Compound & Space group & Case & Theory & Mean atomic volume [Å3/atom] & measured \\
\hline
tetragonal NaAlS$_{2}$ & I4/mcm, tetragonal & - & r2SCAN+rVV10 & 19.6 & - \\
PaRuSn & F-43m & - & r²SCAN & 23.4 & - \\
orthorhombic PC$_{2}$N & P222$_{1}$, orthorhombic & - & GGA-PBEsol & 7.5 & - \\
FeB-type TiSi & Pnma & - & GGA-PBE & 15.0 & - \\
trigonal ordered Hg$_{0.5}$Mg$_{0.5}$S & P3m1, trigonal & - & PET-MAD-S 1.6 (machine-learned potential) & 24.4 & - \\
fluorite CdF2 & Fm-3m & at 2.5 GPa & PET-OMAD-S (machine-learned potential) & 12.8 & CdF2 (Fm-3m) at ambient pressure: volume = 13.03 Å³/atom (diffraction) \\
rhombohedral K$_{2}$MoS$_{2}$ & R$\bar{3}$, rhombohedral & - & r²SCAN & 25.1 & - \\
NaBaRhH4 & P4/nmm & - & r²SCAN & 15.5 & - \\
hexagonal Zr$_{2}$MoTc$_{3}$ & P6$_{3}$/mmc, hexagonal & - & r²SCAN & 17.3 & - \\
Heusler ScNi$_{2}$Sn & Fm$\bar{3}$m, cubic & - & GGA-PBEsol & 14.7 & volume = 15.10 Å³/atom (diffraction) \\
monoclinic RbCr$_{3}$O$_{6}$ & C2/m, monoclinic & - & r²SCAN & 12.1 & - \\
trigonal NiCuSn$_{2}$ & P$\bar{3}$m1, trigonal & - & r²SCAN & 17.7 & - \\
scheelite CaWO$_{4}$ & - & - & GGA-PBEsol & 12.8 & volume = 13.04 Å³/atom (298 K, diffraction) \\
rosiaite-type PbSb$_{2}$O$_{6}$ & - & - & r2SCANh & 14.6 & volume = 14.54 Å³/atom (diffraction) \\
cubic ErGa$_{3}$ & Pm$\bar{3}$m, cubic & - & r²SCAN & 18.6 & volume = 18.67 Å³/atom (diffraction) \\
rhombohedral LiMoO$_{2}$ & R$\bar{3}$m, rhombohedral & - & r2SCAN+U & 10.1 & - \\
tetragonal Ba$_{2}$CaMg$_{3}$P$_{4}$ & P$\bar{4}$m2, tetragonal & - & HSEsol & 24.7 & - \\
VTcBr6 & P-31m & - & r2SCAN+U+rVV10 & 28.1 & - \\
tetragonal CoBeSi & P4/nmm, tetragonal & - & r²SCAN & 11.0 & - \\
NaTl-type NaIn & - & (001) biaxial strain, ε = -1.2% & r²SCAN & 24.3 & unstrained NaIn (Fd-3m): volume = 24.63 Å³/atom (diffraction) \\
orthorhombic ZnAl$_{2}$GeN$_{4}$ & Cmc2$_{1}$, orthorhombic & - & r2SCAN+rVV10 & 10.8 & - \\
rock-salt YS & Fm-3m & - & SCAN & 21.0 & volume = 20.65 Å³/atom (diffraction) \\
NaLi4Sb & P-3m1 & no spin & r²SCAN & 20.4 & - \\
orthorhombic Cs$_{2}$PtHgCd & Immm, orthorhombic & - & r²SCAN & 34.4 & - \\
tetragonal Ba$_{2}$PtH$_{2}$O$_{2}$ & I4/mmm, tetragonal & - & r²SCAN & 14.8 & - \\
hexagonal LiIr & P$\bar{6}$m2, hexagonal & - & GGA-PBEsol & 13.2 & volume = 13.36 Å³/atom (diffraction) \\
Ni5Pd & P-3m1 & - & MACE-MPA-0 (machine-learned potential) & 11.8 & - \\
manganosite (MnO) & - & - & r2SCANh & 10.8 & volume = 10.96 Å³/atom (diffraction) \\
zinc-blende ZnSe & F-43m & at 0.5 GPa & r2SCAN+D3(BJ) & 22.2 & ZnSe (F-43m) at ambient pressure: volume = 22.76 Å³/atom (diffraction) \\
hexagonal TaSnS$_{2}$ & P6$_{3}$/mmc, hexagonal & - & r²SCAN & 21.0 & volume = 20.49 Å³/atom (diffraction) \\
monoclinic ordered HgS$_{0.5}$Te$_{0.25}$Se$_{0.25}$ & Pm, monoclinic & - & GGA-PBEsol & 28.5 & - \\
rhombohedral HfBe$_{6}$B$_{6}$ & R$\bar{3}$m, rhombohedral & - & r²SCAN & 9.3 & - \\